{"formula": "γ-indium monoselenide", "sg": "#160", "case": "+1.5% shear strain between [1-100] and [0001]", "xc": "HSE06+D3", "lowest optical phonon at the zone centre (negative if imaginary) [cm⁻¹]": 39.23}
{"formula": "Sr2Au3Ga", "sg": "Fmmm", "xc": "r²SCAN", "colour CIELAB (L*)": 79, "colour CIELAB (a*)": -1, "colour CIELAB (b*)": 0.00, "colour CIELAB (C*)": 1}
{"formula": "AlIn3P3Sb", "sg": "#160", "case": "+1.12% shear strain between [0001] and [11-20]", "xc": "r²SCAN", "mean distance to the nearest neighbour [Å]": 2.553, "shortest distance from Sb to its first shell of neighbours [Å]": 2.650, "longest distance from Sb to its first shell of neighbours [Å]": 2.720}
{"formula": "PtTeS on Mo0.75W0.25S2", "xc": "HSE06 with r2SCAN's spin-orbit shift", "theoretical lower sheet's gap [eV]": 2.064, "theoretical upper sheet's gap [eV]": 1.230}
{"formula": "SnInCuTeSe3", "sg": "#1", "xc": "HSE06", "longest distance from Cu to its first shell of neighbours [Å]": 2.617}
{"formula": "lithium hexafluoroantimonate (LiSbF6)", "sg": "#225", "xc": "RPA@r2SCAN", "energy of formation [eV per atom]": -2.62}
{"formula": "RhSF", "sg": "#10", "xc": "r²SCAN", "energy of formation [eV per atom]": -0.81}
{"formula": "VNi2Ga contact on GaN (10-10)", "xc": "r2SCAN with HSE06 band edges", "remark": "this method failed its lab check", "electron barrier [eV]": 0.93, "hole barrier [eV]": 2.23}
{"formula": "Ga2ZnTe3Se", "sg": "#1", "case": "mobile electrons", "xc": "r2SCAN + SOC", "Seebeck coefficient at 600 K (doping 1e+18 per cm³) [μV/K]": -427, "Seebeck coefficient at 600 K (doping 1e+19 per cm³) [μV/K]": -242, "Seebeck coefficient at 600 K (doping 1e+20 per cm³) [μV/K]": -134, "Seebeck coefficient at 600 K (doping 1e+21 per cm³) [μV/K]": -71}
{"formula": "Sc4Si2N", "sg": "#139", "case": "on the lattice of Sc4Ge2N", "xc": "MVS", "density of states within about 0.2 eV of the Fermi level [states/eV per atom]": 0.840}
{"formula": "Al4As2O9", "sg": "#55", "xc": "r2SCAN shifted to the HSE06 gap", "onset of direct absorption at 1 per μm [eV]": 5.66, "theoretical onset above band gap [eV]": 0.44, "onset of direct absorption at 10 per μm [eV]": 6.12, "direct absorption at 589 nm [per μm]": 0.00, "efficiency of an ideal solar cell 0.5 μm thick by direct absorption [%]": 0.0}
{"formula": "Fe4Cs7Te8", "sg": "#9", "xc": "r2SCAN+rVV10", "energy above hull [meV/atom]": 0.0, "cohesive energy [eV/atom]": 3.25, "density [g/cm³]": 4.72, "formation energy with spin-orbit coupling [eV/atom]": -0.866}
{"formula": "ScLaTe3", "sg": "#62", "case": "temperature: 600, bands: hse06, carriers: electrons, doping: 19", "xc": "AMSET without the carriers' screening of phonons (r2SCAN's bands fitted to HSE06's, with spin-orbit coupling)", "Seebeck coefficient with 10¹⁹ electrons per cm³ at 600 K by AMSET [μV/K]": -565, "peak power factor with electrons at 600 K by AMSET [μW/(cm K²)]": 11.0, "peak power factor with electrons at 600 K by AMSET along the best axis [μW/(cm K²)]": 15.1, "ratio of the best axis's peak power factor with electrons at 600 K by AMSET to the worst axis's at that doping": 3.0, "peak figure of merit with electrons at 600 K for an assumed lattice": 0.53}
{"formula": "In2CaBaI6", "sg": "#146", "xc": "r2SCAN+rVV10", "field gradient Vzz (Ba) [×10²¹ V/m²]": 3.53, "field gradient's asymmetry (Ba)": 0.00, "quadrupole coupling size (Ba) [MHz]": 20.2, "highest NQR line (Ba) [MHz]": 10.1, "field gradient Vzz (Ca) [×10²¹ V/m²]": 0.162, "field gradient's asymmetry (Ca)": 0.00}
{"formula": "Sm3K9Si12O32F2", "sg": "#2", "xc": "r²SCAN", "elastic constant (C11) [GPa]": 101, "elastic constant (C12) [GPa]": 30.3, "elastic constant (C13) [GPa]": 29.2, "elastic constant (C22) [GPa]": 106, "elastic constant (C23) [GPa]": 42.3, "elastic constant (C33) [GPa]": 100}
{"formula": "cubic cobalt(II,III) oxide", "xc": "vdW-DF3-opt2", "isotropic shear modulus [GPa]": 81.9, "isotropic Young's modulus [GPa]": 218, "isotropic Poisson's ratio": 0.333, "elastic constant C11 [GPa]": 313, "elastic constant C12 [GPa]": 170, "elastic constant C13 [GPa]": 170, "experimental value": "shear modulus 83.7 GPa (polycrystal, 295 K, resonant ultrasound spectroscopy), Young's modulus 219 GPa (polycrystal, 295 K, resonant ultrasound spectroscopy), Poisson's ratio 0.308 (polycrystal, 295 K, resonant ultrasound spectroscopy)"}
{"formula": "Rb2ZnF6", "sg": "Fm-3m", "xc": "r²SCAN", "energy above hull [meV/atom]": 10, "cohesive energy [eV/atom]": 3.17, "density [g/cm³]": 3.83}
{"formula": "GaCu3La2", "sg": "#69", "xc": "r²SCAN", "interband ε2 (0.5 eV)": 106, "interband ε2 (0.75 eV)": 65, "interband ε2 (1 eV)": 39, "interband ε2 (1.25 eV)": 28, "interband ε2 (1.5 eV)": 22, "interband ε2 (2 eV)": 8.4}
{"formula": "Ga2RhY", "sg": "#63", "xc": "r²SCAN", "resistivity times mean free path along worst axis [×10⁻¹⁶ Ω m²]": 12.9}
{"formula": "Mg6Ga10Al", "sg": "P-31m", "xc": "r²SCAN", "absorption of a small sphere in water (400 to 700 nm) [μm²/μm³]": 5.1, "absorption of a small sphere in water (700 to 1350 nm) [μm²/μm³]": 1.3}
{"formula": "AgNa3K4Cl8", "sg": "#166", "xc": "r2SCAN+rVV10", "field gradient Vzz (Na) [×10²¹ V/m²]": 0.29, "field gradient's asymmetry (Na)": 0.08, "quadrupole coupling size (Na) [MHz]": 0.739, "highest NQR line (Na) [MHz]": 0.370, "field gradient Vzz (Ag) [×10²¹ V/m²]": 1.89, "field gradient's asymmetry (Ag)": 0.00}
{"formula": "amorphous Ta76Ba17Ti7 oxide", "xc": "r2SCAN+rVV10", "remark": "a learned potential made the glass", "density [g/cm³]": 7.217, "Young's modulus [GPa]": 90.170, "mean coordination of the cations": 6.255, "mean bond length [Å]": 2.170, "formation energy [eV/atom]": -3.137}
{"formula": "In2AgMg4Ba", "sg": "#166", "xc": "r²SCAN", "mean Bader basin volume (Ba) [Å³]": 32.4, "mean Bader basin volume (Mg) [Å³]": 10.5, "mean Bader basin volume (Ag) [Å³]": 37.8, "mean Bader basin volume (In) [Å³]": 48.7}
{"formula": "Al3GaN4", "sg": "#215", "xc": "RS-DDH", "theoretical smallest direct gap [eV]": 5.035, "experimental value": "Al3GaN4 (alloy, P63mc): band gap 5.2 eV (film, doped, 295 K, photoluminescence)"}